Calculated properties

Formula & Space group & Theory & Remark & Result & experimental value \\
\hline
Cs3AsTe3 & #14 & HSE06 hybrid DFT & - & calculated least direct gap 1.72 eV & - \\
Bi2Ge3O9 & #176 & r2SCAN meta-GGA & - & calculated least direct gap 3.71 eV & - \\
ScInTeSe & #160 & HSE06 hybrid DFT & - & calculated least direct gap 1.41 eV; calculated band gap with spin-orbit coupling 0.13 eV; calculated least direct gap with spin-orbit coupling 1.31 eV & - \\
K2NaCdCl5 & Cmc21 & HSE06 hybrid DFT & - & calculated least direct gap 5.09 eV; calculated band gap with spin-orbit coupling 5.08 eV & - \\
CuSeO3 & P-1 & r2SCAN+rVV10 & - & calculated least direct gap 1.01 eV & - \\
BiFeCl4 & #12 & HSE06 hybrid DFT & - & calculated least direct gap 2.49 eV & - \\
K4AuBrCl2 & #10 & HSE06 hybrid DFT & - & calculated least direct gap 3.73 eV; calculated band gap with spin-orbit coupling 3.65 eV; calculated least direct gap with spin-orbit coupling 3.65 eV & - \\
K2PrIO6 & #225 & HSE06 hybrid DFT & 4f levels left out & calculated least direct gap 4.26 eV; calculated band gap with spin-orbit coupling 4.23 eV; calculated least direct gap with spin-orbit coupling 4.26 eV & - \\
TcHBrCl6 & #1 & HSE06 hybrid DFT & - & calculated least direct gap 2.73 eV & - \\
Cs2Er2PaS6 & #12 & HSE06 hybrid DFT & 4f levels left out & calculated least direct gap 1.96 eV & - \\
BiFeO4 & #13 & r2SCAN+U & - & calculated least direct gap 0.56 eV & - \\
BaAg2CuV2O8 & #2 & HSE06 hybrid DFT & - & calculated least direct gap 3.11 eV & - \\
CsCuPaSe3 & #63 & r2SCAN+rVV10 & - & calculated least direct gap 0.77 eV; calculated band gap with spin-orbit coupling 0.62 eV & - \\
SrB2TeO6 & #148 & HSE06 hybrid DFT & - & calculated least direct gap 4.03 eV; calculated band gap with spin-orbit coupling 3.91 eV; calculated least direct gap with spin-orbit coupling 3.91 eV & - \\
Ta2O5 & #12 & HSE06 hybrid DFT & - & calculated least direct gap 4.64 eV; calculated band gap with spin-orbit coupling 3.80 eV; calculated least direct gap with spin-orbit coupling 4.59 eV & Ta2O5 (Amm2): band gap 4.0 eV (powder, diffuse reflectance); Ta2O5 (phase not stated): band gap 3.85 eV (crystalline) \\
MgCd2P2 & #164 & HSE06 hybrid DFT & - & calculated least direct gap 1.24 eV & - \\
C32H22F10N2O6 & P-1 & r2SCAN+rVV10 & - & calculated least direct gap 2.83 eV & - \\
NaAgBe2Cl6 & #15 & HSE06 hybrid DFT & - & calculated least direct gap 5.22 eV; calculated band gap with spin-orbit coupling 5.19 eV & - \\
MgSiF6 & #148 & HSE06 hybrid DFT & - & calculated least direct gap 10.41 eV & - \\
AgIn3As2Te2 & P-4m2 & HSE06 hybrid DFT & - & calculated least direct gap 0.42 eV; calculated band gap with spin-orbit coupling 0.25 eV; calculated least direct gap with spin-orbit coupling 0.25 eV & - \\
Ba2LuAg5S6 & #12 & HSE06 hybrid DFT & - & calculated least direct gap 2.39 eV; calculated band gap with spin-orbit coupling 2.29 eV & - \\
CsNa2Bi & P-3m1 & HSE06 hybrid DFT & - & calculated least direct gap 0.57 eV; calculated band gap with spin-orbit coupling 0.00 eV & - \\
PbTh3O8 & #125 & HSE06 hybrid DFT & - & calculated least direct gap 3.75 eV; density 9.96 g/cm³; energy above competing phases 32 meV/atom & - \\
PdHfO4 & Pnc2 & HSE06 hybrid DFT & - & calculated least direct gap 2.07 eV & - \\